Simulation summary

Holes in KMg(NH)(NH2) (Pnma) was studied in r²SCAN with spin–orbit coupling, where its 300 K Seebeck coefficient when doped to 1e+18 carriers per cubic centimeter equals 693 uV/K, its 300 K Seebeck coefficient when doped to 1e+19 carriers per cubic centimeter equals 495 uV/K, its 300 K Seebeck coefficient when doped to 1e+20 carriers per cubic centimeter equals 296 uV/K and its 300 K Seebeck coefficient when doped to 1e+21 carriers per cubic centimeter equals 87 uV/K. Within r²SCAN+U, ferrosoferric oxide (Fe3O4) (P41) is found to have a volume of 10.7 A^3/atom. Experimentally, Fe3O4 (Fd-3m) has a volume of 10.56 Å³/atom (diffraction).